- CsK2Bi in Fm-3m: r2SCAN+rVV10 shear modulus 10 GPa, Young's modulus E 24 GPa
- TaZrC2 in I4_1/amd: PBEsol electron-phonon resistivity at 300 K 18 μΩ·cm
- K2PdTe2 in Immm: optB86b-vdW theoretical density 4.57 g cm⁻³, E_compound − E_competing phases -32 meV/atom
- trigonal Te in P3_121, +1.5% strain applied along the [11-20] axis: MACE-MPA-0+D3(BJ) (machine-learned potential) (remark: doubtful: it relaxed to a cell whose proportions differ from the given one's by over 8%) E_strained − E_unstrained 0.417 meV/atom, uniaxial stress (+ tensile, − compressive) 0.284 GPa
- ferroelectric LiTaO3: PBEsol lattice parameter a 5.144 Å, cell parameter along the c axis 13.78 Å, theoretical density 7.442 g cm⁻³, average nearest-neighbor distance ⟨d_NN⟩ 1.945 Å; vs experimental value: a = 5.154, c = 13.784 Å (298 K, melt Ta/Li ratio 1.000), density 7450 kg/m³ (single crystal, trigonal 3m)
- cubic RbMnCl3: r2SCAN+U+rVV10 heat of formation -1.9 eV/atom; vs experimental value: RbMnCl3 (hexagonal, hexagonal BaTiO3 type, P63/mmc): formation enthalpy -224.7 kcal/mol (298 K, solution calorimetry)
- NiAs-type NiBi: PBE average DOS within approximately ±0.2 eV of the Fermi level 0.675 states/eV per atom, Fermi velocity averaged over the Fermi surface 5.946 10⁵ m/s
- NaHoTi2O6 in Pmc2_1: r2SCAN optical dielectric constant 5.27, frequency of the softest optical mode at the Brillouin-zone center 113 cm-1, highest Γ-point phonon frequency including LO–TO splitting 864 cm-1, mean infrared-active phonon frequency 189 cm-1
- CoSn2 in I4/mcm, double counting: fixed, kelvin: 600: PBEsol+DMFT at 600 K with a fixed double counting, paramagnetic band gap of the paramagnetic state from DMFT 0.0 eV, mass enhancement m*/m from DFT+DMFT 1.4, DMFT electronic specific heat coefficient per formula unit 5.2 mJ/(mol K²), DMFT long-time local moment along one axis in the paramagnetic state, maximum over sites 0.2 Bohr magnetons, largest instantaneous local magnetic moment along one axis from DMFT 1.40 Bohr magnetons
- BaPb2As2 in R-3m: r2SCAN+rVV10 magnetic moment 0.0 Bohr magnetons per atom
- Fe4O5 in Cmcm: r2SCAN+U theoretical density 5.55 g cm⁻³
- NaSrGaH6 in P-31c: r2SCAN+rVV10 theoretical density 2.66 g cm⁻³, E_coh 2.43 eV/atom
- FeRhIr in P4/mmm: r2SCAN theoretical density 14.46 g cm⁻³, E_compound − E_competing phases 63 meV/atom, E_coh 5.84 eV/atom, N(E_F) 0.67 per eV per atom
- orthorhombic GeS in Pnma, (100) surface: HSE06, with the vacuum from r2SCAN+rVV10 E_vac − E_VBM (HSE06) 5.17 eV, EA (HSE06, most stable surface) 3.50 eV; vs experimental value: GeS (Pnma): surface electron affinity 4.11 eV (photoemission ionisation energy minus band gap); GeS (orthorhombic (GeS-type, Pnma)): surface ionisation energy 5.7 eV (photoemission)
- KCN2H in Cm: r2SCAN optical dielectric constant 2.30, frequency of the softest optical mode at the Brillouin-zone center 88 cm-1, highest Γ-point phonon frequency including LO–TO splitting 3366 cm-1, mean infrared-active phonon frequency 108 cm-1
- SrLa2TiO6 in R32: PBEsol lattice parameter a 6.077 Å, cell parameter along the c axis 15.84 Å, theoretical density 5.008 g cm⁻³, average nearest-neighbor distance ⟨d_NN⟩ 2.083 Å
- BaMg2(PO4)2 in P2_1/c: r2SCAN, of the electrons alone, at long wavelengths optical index n 1.551, linear birefringence 0.007
- Y2ScInN4 in P4mm, S-for-N substitution (SN) (next to 4 In, 1 Sc and 1 Y), site fraction 1/16: SevenNet-0+D3(BJ) (machine-learned potential) energy of substitution 0.5 eV
- TaHg2In3Se2 in P-6m2: r2SCAN+rVV10 magnetic moment 0.0 Bohr magnetons per atom
- scheelite-type BaWO4 in I41/a: PBE0@PBE calculated band-gap energy 7.1 eV
- L12 ScPt3 in Pm-3m, +3% strain applied along the [001] axis: PET-MAD-S 1.6 (machine-learned potential) average volume per atom 16 Å3/atom; vs experimental value: unstrained ScPt3 (Pm-3m): volume 15.50 Å³/atom (diffraction)
- Ni3Tl2Se2 in R-3m: r2SCAN (remark: the magnetic order is undecided) highest magnetic moment on any atom 0.45 Bohr magnetons, μ_0M 0.00 T, absolute value of the spin polarization at E_F 0.0 %, energy of the lowest non-ferromagnetic order relative to the ferromagnetic state -2 meV per magnetic atom
- SrPd2Be2 in I4/mmm, wavelength: 633, thickness: 10: PBEsol, for the best-conducting or the mean polarisation (remark: above a zero of ε1 at 4.91 eV that is too damped to count) lowest plasmon excitation energy (polarization-averaged or polarized along the best-conducting direction) 12.19 eV
- B2 ScRu in Pm-3m, -0.5% biaxial strain in the (001) plane: PBEsol+SOC average DOS within approximately ±0.2 eV of the Fermi level 0.902 states/eV per atom, Fermi velocity averaged over the Fermi surface 5.205 10⁵ m/s